PBEsol predicts that Be1 S2 Te2 Zn3 (space group Amm2, #38) has a me* of 0.19 mₑ.

r2SCAN gives Al4 Ba2 Cu1 Ir1 (space group Amm2, #38) ((100) biaxial strain, ε∥ = +2.4%, ε⊥ = 0) an average nearest-neighbor distance of 2.729 angstrom, a shortest Ir–X distance (X in the first shell) of 2.539 angstrom and a first-shell Ir bond distance (max.) of 2.560 angstrom.

r2SCAN gives Au5 Pd6 Pt1 (space group Immm, #71) a mean Bader charge on palladium atoms of 0.09 e, a mean Bader charge on platinum atoms of -0.14 e and a mean Bader charge on gold atoms of -0.08 e.

GW (G0W0 from r2SCAN) predicts that O5 Ta2 (space group Pmmn, #59) (+3% strain applied along the [010] axis) has a calculated electronic band gap of 3.69 eV. In experiments on unstrained O5 Ta2 (Amm2), the band gap is 4.0 eV (powder, diffuse reflectance).

r2SCAN predicts that B3 Li1 S6 Sr1 (space group Cc, #9) has an enthalpy of formation of -1.04 eV atom⁻¹.

r2SCAN predicts that Ba1 O6 Pd1 Pt1 (space group P312, #149) has a VB1–VB2 splitting in the spin channel of the VBM of 0.01 eV.

r2SCAN+rVV10 gives indium magnesium oxide glass (Mg/(In+Mg) = 0.21) (remark: a learned potential made the glass) a dens. of 6.32 g/cm³.

r2SCAN gives Sc2MgPt4Ga (space group P4/mmm) a volume of 16.3 A^3/atom.

r2SCAN+rVV10 predicts that Cd substituting for Zr in ZrSiO4 (space group I41/amd) (1 in 6) has an energy of substitution of 12.44 eV.

r2SCAN+rVV10 predicts that Ba6 Cl2 Se3 Te1 (space group C2/m, #12) has a total DOS at the Fermi energy calculated with SOC of 0.33 per eV per atom.

r2SCAN+rVV10 gives At1 F2 Tl3 (space group P21/m, #11) an enthalpy of formation of -1.45 eV atom⁻¹.

r2SCAN+rVV10 with HSE06 band edges gives the R3m GeTe(11-20)/F-43m SiC(110) heterointerface a band offset VBM(GeTe) − VBM(SiC) of 1.28 eV and a band offset CBM(GeTe) − CBM(SiC) of -0.24 eV.